1. CaLa2Ni6 [P6/mmm]: DFT-r2SCAN volume 18.6 Å³/atom
2. CuK5O2Po [P4/mmm]: r2SCAN+rVV10 volume 28.7 Å³/atom
3. PdSb3 [Im-3]: DFT-r2SCAN volume 26.8 Å³/atom
4. CaK2O4Sn [P2/c]: DFT-HSE06 volume 14.9 Å³/atom
5. Nb6PtGa [I4/mmm]: DFT-r2SCAN volume 17.3 Å³/atom
6. AmF8K3 [I4/mmm]: DFT-r2SCAN volume 16.9 Å³/atom
7. AlGaMnSeTe3 [P2]: r2SCAN+rVV10 volume 29.5 Å³/atom
8. YCuF5 [C2/c]: DFT-r2SCAN volume 14.4 Å³/atom
9. Heusler InMnPd2: TPSS volume 16.1 Å³/atom
10. Fe2Ga3Pt [P4/mmm]: DFT-PBEsol volume 12.7 Å³/atom
11. ZrSn3SSe7 [Cm]: r2SCAN+rVV10 volume 26.0 Å³/atom
12. ordered MgCu2Si0.5Ge0.5S3Se [Cm], under 5 GPa pressure: DFT-r2SCAN volume 18.6 Å³/atom
13. Cu5NbNi6 [P2/m]: DFT-r2SCAN volume 11.4 Å³/atom
14. Ag2SrZn [R3m]: DFT-PBEsol volume 23.5 Å³/atom
15. CaO10Si3Y2 [P-1]: DFT-r2SCAN volume 12.4 Å³/atom
16. B1 TeY: PET-OMat-S (machine-learned potential) volume 29.3 Å³/atom; vs observed: volume 28.30 Å³/atom (diffraction)